formula, space group, functional, result, expt.
TlLaS2O8, "R-3m, no. 166", HSE06, computed least direct gap 6.80 eV; computed band gap with spin-orbit coupling 6.55 eV; computed least direct gap with spin-orbit coupling 6.58 eV, -
Al4Lu2Sr6O15, "C2, no. 5", HSE06, computed least direct gap 5.77 eV; computed band gap with spin-orbit coupling 5.70 eV; computed least direct gap with spin-orbit coupling 5.77 eV, -
CrIn2LiCl6, "Fm-3m, no. 225", HSE06, computed least direct gap 2.58 eV, -
BeSiN2, I-42d, r2SCAN, computed least direct gap 5.87 eV, -
UMgNa2Se4, "P2/m, no. 10", HSE06, computed least direct gap 2.36 eV, -
(HCl)(HI), Cm, HSE06, computed least direct gap 5.28 eV; computed band gap with spin-orbit coupling 4.77 eV; computed least direct gap with spin-orbit coupling 5.12 eV, -
PtAgAsS2, "Cmc2_1, no. 36", r2SCAN, computed least direct gap 0.61 eV; computed band gap with spin-orbit coupling 0.21 eV, -
SiO2 (silicon(IV) oxide), "Cmcm, no. 63", HSE06, computed least direct gap 7.24 eV; computed band gap with spin-orbit coupling 7.24 eV, "SiO2 (P42/mnm): optical gap = 8.75 eV (single crystal, 290 K, optical absorption threshold); SiO2 (phase not stated): band gap = 9.0 eV (300 K)"